K₂SnBi in Pbcm, #57 | r2SCAN+rVV10 | computed band gap: 0.0 eV
SrMg4Ag2 in P42/mnm | DFT (r2SCAN) | computed band gap: 0.0 eV
SnBi₂PbO₆ in R3, #146, with the lattice vectors of FeBi₂PbO₆ | DFT (PBEsol) | computed band gap: 1.5 eV
ZrSe2 in R-3m, at 3 GPa | r2SCAN0 | computed band gap: 1.4 eV [experiment: ZrSe2 (P-3m1) at ambient pressure: band gap = 1.18 eV]